1. RuErBa<sub>2</sub>O<sub>6</sub> (space group Fm-3m), at 300 K: DFT (r2SCAN) phononic part of the thermal conductivity 7.3 W m⁻¹ K⁻¹, lattice thermal conductivity without isotope scattering 7.4 W m⁻¹ K⁻¹, lattice thermal conductivity κ<sub>L</sub> for 100 nm grains 5.2 W m⁻¹ K⁻¹, phonon thermal diffusivity 3.1 mm²/s, constant-volume heat capacity 2.38 MJ/(m³ K), anharmonic linewidth/frequency (heat-capacity-weighted, %) 1.6
2. ordered Cu<sub>3</sub>Ta<sub>0.5</sub>Nb<sub>0.5</sub>Te<sub>4</sub> (space group P-4m2), at 300 K: r2SCAN+rVV10 lattice thermal conductivity (κ<sub>l</sub>) along [100] 5.0 W m⁻¹ K⁻¹, lattice thermal conductivity along the b axis 5.0 W m⁻¹ K⁻¹, phonon thermal conductivity parallel to c 5.0 W m⁻¹ K⁻¹
3. DyRbS<sub>2</sub> (space group R-3m), at 600 K: r2SCAN+rVV10 lattice thermal conductivity (κ<sub>l</sub>) along [100] 2.5 W m⁻¹ K⁻¹, lattice thermal conductivity along the b axis 2.5 W m⁻¹ K⁻¹, phonon thermal conductivity parallel to c 1.4 W m⁻¹ K⁻¹
4. monoclinic copper germanium sulphide, at 300 K: DFT (r2SCAN) lattice thermal conductivity (κ<sub>l</sub>) along [100] 6.2 W m⁻¹ K⁻¹, lattice thermal conductivity along the b axis 6.0 W m⁻¹ K⁻¹, phonon thermal conductivity parallel to c 6.2 W m⁻¹ K⁻¹ [expt.: thermal conductivity = 1.2 W/(m K) (polycrystal, 298 K)]
5. SrBa<sub>2</sub>Si<sub>6</sub>O<sub>12</sub>N<sub>2</sub> (space group P-3), at 600 K: DFT (r2SCAN) lattice thermal conductivity (κ<sub>l</sub>) along [100] 2.2 W m⁻¹ K⁻¹, lattice thermal conductivity along the b axis 2.2 W m⁻¹ K⁻¹, phonon thermal conductivity parallel to c 1.1 W m⁻¹ K⁻¹
6. AlGaS<sub>3</sub> (space group Cmc2<sub>1</sub>), at 600 K: r2SCAN+rVV10 lattice thermal conductivity (κ<sub>l</sub>) along [100] 5.7 W m⁻¹ K⁻¹, lattice thermal conductivity along the b axis 0.89 W m⁻¹ K⁻¹, phonon thermal conductivity parallel to c 5.7 W m⁻¹ K⁻¹
7. LaPO4 (space group P6222), at 300 K: DFT (r2SCAN) lattice thermal conductivity (κ<sub>l</sub>) along [100] 3.5 W m⁻¹ K⁻¹, lattice thermal conductivity along the b axis 3.5 W m⁻¹ K⁻¹, phonon thermal conductivity parallel to c 6.0 W m⁻¹ K⁻¹ [expt.: LaPO4 (P21/c): thermal conductivity = 3.61 W/(m K) (polycrystal, 298 K, from thermal diffusivity)]
8. ramsdellite manganese(IV) oxide (space group Pnma), at 600 K: r2SCAN+U phononic part of the thermal conductivity 26 W m⁻¹ K⁻¹, lattice thermal conductivity without isotope scattering 26 W m⁻¹ K⁻¹, lattice thermal conductivity κ<sub>L</sub> for 100 nm grains 18 W m⁻¹ K⁻¹, phonon thermal diffusivity 7.1 mm²/s, constant-volume heat capacity 3.74 MJ/(m³ K), anharmonic linewidth/frequency (heat-capacity-weighted, %) 1.0
9. AlBS3 (space group Cmc21), at 600 K: r2SCAN+rVV10 lattice thermal conductivity (κ<sub>l</sub>) along [100] 13 W m⁻¹ K⁻¹, lattice thermal conductivity along the b axis 1.3 W m⁻¹ K⁻¹, phonon thermal conductivity parallel to c 12 W m⁻¹ K⁻¹
10. Ba4NdMn3O12 (space group R-3m), at 300 K: r2SCAN+U (remark: metallic, and in good metals electrons carry most of the heat; the lattice part leaves out scattering by electrons, so may be too high) phononic part of the thermal conductivity 1.2 W m⁻¹ K⁻¹, lattice thermal conductivity without isotope scattering 1.2 W m⁻¹ K⁻¹, lattice thermal conductivity κ<sub>L</sub> for 100 nm grains 1.2 W m⁻¹ K⁻¹, phonon thermal diffusivity 0.51 mm²/s, constant-volume heat capacity 2.36 MJ/(m³ K), anharmonic linewidth/frequency (heat-capacity-weighted, %) 4.4
11. GaCd<sub>2</sub>AgS<sub>4</sub> (space group I-42m), at 300 K: DFT (r2SCAN) phononic part of the thermal conductivity 2.3 W m⁻¹ K⁻¹, lattice thermal conductivity without isotope scattering 2.3 W m⁻¹ K⁻¹, lattice thermal conductivity κ<sub>L</sub> for 100 nm grains 1.3 W m⁻¹ K⁻¹, phonon thermal diffusivity 1.4 mm²/s, constant-volume heat capacity 1.63 MJ/(m³ K), anharmonic linewidth/frequency (heat-capacity-weighted, %) 2.1
12. AuLaO<sub>3</sub> (space group Pbcm), at 600 K: DFT (r2SCAN) phononic part of the thermal conductivity 4.0 W m⁻¹ K⁻¹, lattice thermal conductivity without isotope scattering 4.1 W m⁻¹ K⁻¹, lattice thermal conductivity κ<sub>L</sub> for 100 nm grains 2.8 W m⁻¹ K⁻¹, phonon thermal diffusivity 1.6 mm²/s, constant-volume heat capacity 2.58 MJ/(m³ K), anharmonic linewidth/frequency (heat-capacity-weighted, %) 3.8
13. melilite-type distrontium magnesium disilicate, at 600 K: DFT (r2SCAN) lattice thermal conductivity (κ<sub>l</sub>) along [100] 2.1 W m⁻¹ K⁻¹, lattice thermal conductivity along the b axis 2.1 W m⁻¹ K⁻¹, phonon thermal conductivity parallel to c 1.3 W m⁻¹ K⁻¹
14. K6MgO4 (space group P63mc), at 300 K: DFT (r2SCAN) phononic part of the thermal conductivity 1.8 W m⁻¹ K⁻¹, lattice thermal conductivity without isotope scattering 1.8 W m⁻¹ K⁻¹, lattice thermal conductivity κ<sub>L</sub> for 100 nm grains 1.4 W m⁻¹ K⁻¹, phonon thermal diffusivity 0.90 mm²/s, constant-volume heat capacity 2.02 MJ/(m³ K), anharmonic linewidth/frequency (heat-capacity-weighted, %) 4.3
15. BiCuSe2 (space group Pnma), at 300 K: r2SCAN+rVV10 lattice thermal conductivity (κ<sub>l</sub>) along [100] 1.6 W m⁻¹ K⁻¹, lattice thermal conductivity along the b axis 2.2 W m⁻¹ K⁻¹, phonon thermal conductivity parallel to c 0.79 W m⁻¹ K⁻¹
16. Mg4VO5 (space group I4/m), at 300 K: r2SCAN+U lattice thermal conductivity (κ<sub>l</sub>) along [100] 33 W m⁻¹ K⁻¹, lattice thermal conductivity along the b axis 33 W m⁻¹ K⁻¹, phonon thermal conductivity parallel to c 34 W m⁻¹ K⁻¹
17. beryllium monosulfide (space group P6<sub>3</sub>mc), at 600 K: DFT (r2SCAN) phononic part of the thermal conductivity 41 W m⁻¹ K⁻¹, lattice thermal conductivity without isotope scattering 42 W m⁻¹ K⁻¹, lattice thermal conductivity κ<sub>L</sub> for 100 nm grains 25 W m⁻¹ K⁻¹, phonon thermal diffusivity 16 mm²/s, constant-volume heat capacity 2.63 MJ/(m³ K), anharmonic linewidth/frequency (heat-capacity-weighted, %) 0.91
18. MnCoSeO<sub>6</sub> (space group C2/c), at 600 K: r2SCAN+U phononic part of the thermal conductivity 8.5 W m⁻¹ K⁻¹, lattice thermal conductivity without isotope scattering 8.6 W m⁻¹ K⁻¹, lattice thermal conductivity κ<sub>L</sub> for 100 nm grains 6.6 W m⁻¹ K⁻¹, phonon thermal diffusivity 2.2 mm²/s, constant-volume heat capacity 3.92 MJ/(m³ K), anharmonic linewidth/frequency (heat-capacity-weighted, %) 1.7
19. MnMg<sub>2</sub>AsO<sub>6</sub> (space group P1), at 300 K: r2SCAN+U phononic part of the thermal conductivity 13 W m⁻¹ K⁻¹, lattice thermal conductivity without isotope scattering 13 W m⁻¹ K⁻¹, lattice thermal conductivity κ<sub>L</sub> for 100 nm grains 8.0 W m⁻¹ K⁻¹, phonon thermal diffusivity 4.2 mm²/s, constant-volume heat capacity 3.05 MJ/(m³ K), anharmonic linewidth/frequency (heat-capacity-weighted, %) 1.3
20. ordered LaTe<sub>2</sub>Se<sub>0.5</sub>S<sub>0.5</sub> (space group Amm2), at 600 K: r2SCAN+rVV10 (remark: metallic, and in good metals electrons carry most of the heat; the lattice part leaves out scattering by electrons, so may be too high) phononic part of the thermal conductivity 1.6 W m⁻¹ K⁻¹, lattice thermal conductivity without isotope scattering 1.6 W m⁻¹ K⁻¹, lattice thermal conductivity κ<sub>L</sub> for 100 nm grains 1.5 W m⁻¹ K⁻¹, phonon thermal diffusivity 1.2 mm²/s, constant-volume heat capacity 1.40 MJ/(m³ K), anharmonic linewidth/frequency (heat-capacity-weighted, %) 3.8
21. BaLaGaO4 (space group P212121), at 600 K: DFT (r2SCAN) phononic part of the thermal conductivity 1.3 W m⁻¹ K⁻¹, lattice thermal conductivity without isotope scattering 1.3 W m⁻¹ K⁻¹, lattice thermal conductivity κ<sub>L</sub> for 100 nm grains 1.2 W m⁻¹ K⁻¹, phonon thermal diffusivity 0.52 mm²/s, constant-volume heat capacity 2.56 MJ/(m³ K), anharmonic linewidth/frequency (heat-capacity-weighted, %) 7.0
22. Zn<sub>4</sub>Cu<sub>2</sub>Sr<sub>9</sub>O<sub>14</sub> (space group C2/m), at 300 K: DFT (r2SCAN) phononic part of the thermal conductivity 3.3 W m⁻¹ K⁻¹, lattice thermal conductivity without isotope scattering 3.4 W m⁻¹ K⁻¹, lattice thermal conductivity κ<sub>L</sub> for 100 nm grains 2.4 W m⁻¹ K⁻¹, phonon thermal diffusivity 1.4 mm²/s, constant-volume heat capacity 2.31 MJ/(m³ K), anharmonic linewidth/frequency (heat-capacity-weighted, %) 2.7
23. LaCN<sub>2</sub>F (space group Cmcm), at 300 K: DFT (r2SCAN) phononic part of the thermal conductivity 3.0 W m⁻¹ K⁻¹, lattice thermal conductivity without isotope scattering 3.0 W m⁻¹ K⁻¹, lattice thermal conductivity κ<sub>L</sub> for 100 nm grains 2.4 W m⁻¹ K⁻¹, phonon thermal diffusivity 1.3 mm²/s, constant-volume heat capacity 2.28 MJ/(m³ K), anharmonic linewidth/frequency (heat-capacity-weighted, %) 3.3
24. AuBa<sub>2</sub>Se (space group Pmmn), at 300 K: r2SCAN+rVV10 (remark: metallic, and in good metals electrons carry most of the heat; the lattice part leaves out scattering by electrons, so may be too high) lattice thermal conductivity (κ<sub>l</sub>) along [100] 2.2 W m⁻¹ K⁻¹, lattice thermal conductivity along the b axis 3.3 W m⁻¹ K⁻¹, phonon thermal conductivity parallel to c 2.0 W m⁻¹ K⁻¹